{"formula": "IrCoSi₄", "sg": "R-3m", "case": "at 2 GPa", "xc": "PBEsol", "cell volume per atom [A^3/atom]": 13.7}
{"formula": "RhPb₂", "sg": "I4/mmm", "xc": "PBE", "cell volume per atom [A^3/atom]": 24.4, "experiment": "RhPb2 (I4/mcm): volume = 21.64 Å³/atom (diffraction)"}
{"formula": "Br₃Cl", "sg": "Pma2", "xc": "r2SCAN+D4", "cell volume per atom [A^3/atom]": 33.2}
{"formula": "B2 CuSc", "sg": "Pm-3m", "xc": "PET-OMAD-S (machine-learned potential)", "cell volume per atom [A^3/atom]": 16.5, "experiment": "volume = 17.26 Å³/atom (diffraction)"}
{"formula": "SrN", "sg": "C2/m", "xc": "rev-vdW-DF2", "cell volume per atom [A^3/atom]": 21.0}
{"formula": "Cs₃Ag₃Sb₂", "sg": "R-3m", "xc": "r2SCAN+rVV10", "cell volume per atom [A^3/atom]": 36.2}
{"formula": "Ti2AlN", "sg": "P63/mmc", "case": "-1.2% biaxial strain in the (0001) plane", "xc": "PBEsol", "cell volume per atom [A^3/atom]": 12.7}
{"formula": "NaGaS₂", "sg": "I-42d", "xc": "r2SCAN", "cell volume per atom [A^3/atom]": 22.8}
{"formula": "MgP₂O₄F₄", "sg": "I-4", "xc": "r2SCAN+rVV10", "cell volume per atom [A^3/atom]": 17.8}
{"formula": "A7 Sb", "case": "at 1 GPa", "xc": "PBEsol+D3", "cell volume per atom [A^3/atom]": 28.5, "experiment": "Sb (R-3m) at ambient pressure: volume = 29.96 Å³/atom (4 K, diffraction)"}
{"formula": "CuInGa₃", "sg": "I4mm", "xc": "r2SCAN", "cell volume per atom [A^3/atom]": 17.9}
{"formula": "RhVO₄", "sg": "Cmmm", "xc": "r2SCAN", "cell volume per atom [A^3/atom]": 10.0}
{"formula": "KBiS2", "sg": "R-3m", "xc": "LDA", "cell volume per atom [A^3/atom]": 25.5, "experiment": "volume = 27.18 Å³/atom (293 K, diffraction)"}
{"formula": "Mn₆Ge₁₁O₂₈", "sg": "P-1", "xc": "r2SCAN+U+rVV10", "cell volume per atom [A^3/atom]": 10.8}
{"formula": "HoRuB₂", "sg": "Pnma", "xc": "PBE", "cell volume per atom [A^3/atom]": 12.4}
{"formula": "PdBeP", "sg": "P-62m", "xc": "r2SCAN", "cell volume per atom [A^3/atom]": 13.0}
{"formula": "Zr3Pd7", "sg": "Pmmm", "case": "no spin", "xc": "r2SCAN", "cell volume per atom [A^3/atom]": 16.4}
{"formula": "Li₁₅Cu₈Ge₆", "sg": "R-3m", "xc": "BEEF-vdW", "cell volume per atom [A^3/atom]": 13.6}
{"formula": "H₂₀Si₁₇O₇F₁₄", "sg": "P1", "xc": "r2SCAN+rVV10", "cell volume per atom [A^3/atom]": 14.7}
{"formula": "Li2FeGaO4", "sg": "Pmn21", "xc": "r2SCAN", "cell volume per atom [A^3/atom]": 10.8}
{"formula": "Te3O8", "sg": "C2", "xc": "r2SCAN", "cell volume per atom [A^3/atom]": 13.3}
{"formula": "MgAgAs", "sg": "F-43m", "xc": "HSE06", "cell volume per atom [A^3/atom]": 20.8, "experiment": "volume = 20.25 Å³/atom (diffraction)"}
{"formula": "CsCaLuF₆", "sg": "F-43m", "xc": "r2SCAN", "cell volume per atom [A^3/atom]": 19.1}
{"formula": "Ba₂La₂Mn₄O₁₁", "sg": "Pmmm", "xc": "r2SCAN+U", "cell volume per atom [A^3/atom]": 12.8}